Simulation summary

Experimentally, unstrained WAlO4 (C2/m) has a volume of 9.78 Å³/atom (diffraction). When monoclinic WAlO4 (C2/m, monoclinic) (biaxial ε∥ = +1%, (010) plane) is calculated with r²SCAN, the volume per atom is 10.0 Å³ per atom. When tetragonal AuIn3As2Te2 (P-4m2, tetragonal) (under 6 GPa pressure) is calculated with GGA-PBEsol, the volume per atom is 27.7 Å³ per atom. When Gd(C2H3O2)2(HCO2)·2H2O (P21/m) is measured, the volume is 9.88 Å³/atom (100 K, diffraction). When monoclinic Gd(C2H3O2)2(HCO2)·2H2O (P21/m, monoclinic) is calculated with r²SCAN+rVV10, the volume per atom is 9.3 Å³ per atom. We ran SCAN on rhombohedral Ga2NAs (R3m, rhombohedral) (under 12 GPa pressure) and found that its volume per atom is 15.2 Å³ per atom. When monoclinic Cu7AgO4 (C2/m, monoclinic) is calculated with HSE, the volume per atom is 14.9 Å³ per atom. We ran r²SCAN on orthorhombic Zr3TaN2 (Cmcm, orthorhombic) and found that its volume per atom is 15.3 Å³ per atom. When orthorhombic TaMoAsSb (Imm2, orthorhombic) is calculated with optPBE-vdW, the volume per atom is 19.3 Å³ per atom. When BaCu(PO4)F (P212121) is calculated with r²SCAN, the volume per atom is 13.0 Å³ per atom. When orthorhombic La3Au9In2 (Immm, orthorhombic) is calculated with r²SCAN, the volume per atom is 22.5 Å³ per atom. As measured, unstrained BN (F-43m) has a volume of 5.91 Å³/atom (diffraction). We ran GGA-PBEsol on c-boron nitride (biaxial ε∥ = +0.8%, (110) plane) and found that its volume per atom is 6.0 Å³ per atom. Experiment gives RhSe2 (Pa-3) a volume of 17.84 Å³/atom (diffraction). We ran r²SCAN on pyrite-type rhodium diselenide and found that its volume per atom is 18.4 Å³ per atom. We ran r²SCAN on orthorhombic MgLaCuZn (Imm2, orthorhombic) and found that its volume per atom is 21.1 Å³ per atom.